Simulation summary

WGeSi [Fdd2, #43] by r2SCAN => atomic volume 14 Å³/atom
In₂Mn₃Re₃C₂ [P4mm, #99], -0.5% biaxial strain parallel to (110) by PBEsol (remark: not the ground state) => atomic volume 13 Å³/atom
AuIn2 [Fm-3m], +3% biaxial strain in the (111) plane by PBE => atomic volume 26 Å³/atom; vs expt.: unstrained AuIn2 (Fm-3m): volume = 22.91 Å³/atom (diffraction)
Lu₃PS₃ [Pm-3m, #221] by r2SCAN => atomic volume 23 Å³/atom
In₂AuNa [Cmcm, #63] by r2SCAN => atomic volume 23 Å³/atom
lanthanum hexaboride [Pm-3m, #221], -2.4% biaxial strain parallel to (001) by PBEsol => atomic volume 10 Å³/atom; vs expt.: unstrained LaB6 (Pm-3m): volume = 10.26 Å³/atom (diffraction)
Be₄Na₇KI₁₆ [P-1, #2] by r2SCAN+rVV10 => atomic volume 36 Å³/atom
Li2CoO3 [Cmc21] by r2SCAN+U => atomic volume 11 Å³/atom
AgCsCl₃ [I4/mmm, #139] by PBE => atomic volume 30 Å³/atom; vs expt.: volume = 28.23 Å³/atom (diffraction)
NaClF₂ [C2/m, #12] by r2SCAN => atomic volume 16 Å³/atom
calcium difluoride [Fm-3m, #225], uniaxial strain ε = +1% along [001] by PBEsol+D3(BJ) => atomic volume 13 Å³/atom; vs expt.: unstrained CaF2 (Fm-3m): volume = 13.59 Å³/atom (diffraction)
CaTl₂O₂ [P-3m1, #164] by r2SCAN => atomic volume 20 Å³/atom
TiPS [Immm, #71] by PBE => atomic volume 15 Å³/atom
SrAg2 [P6/mmm] by r2SCAN => atomic volume 27 Å³/atom; vs expt.: SrAg2 (Imma): volume = 25.57 Å³/atom (diffraction)
Al₂GaScN₄ [P-42m, #111] by MACE-MPA-0 (machine-learned potential) => atomic volume 12 Å³/atom
zinc-blende aluminium antimonide by PBEsol => atomic volume 29 Å³/atom; vs expt.: volume = 28.86 Å³/atom (diffraction)
D022 titanium trialuminide [I4/mmm, #139], under 3 GPa pressure by EAM (force field) (remark: doubtful: it relaxed to a cell whose proportions differ from the given one's by over 8%) => atomic volume 16 Å³/atom
LuTaRu2 [Fm-3m] by PBE => atomic volume 17 Å³/atom
Zr₄CN₃ [Pm-3m, #221] by r2SCAN => atomic volume 12 Å³/atom
MnCrAs [P4/nmm, #129] by r2SCAN+rVV10 => atomic volume 16 Å³/atom
O3-RhNaO₂ [R-3m, #166] by PET-OMAD-S (machine-learned potential) => atomic volume 11 Å³/atom; vs expt.: volume = 10.75 Å³/atom (diffraction)
Zn₂CuPd [P4/mmm, #123] by r2SCAN => atomic volume 13 Å³/atom
potassium sulfhydrate [P2₁/m, #11] by r2SCAN => atomic volume 23 Å³/atom
EuH₄B₂O₂ [P1, #1] by r2SCAN => atomic volume 9 Å³/atom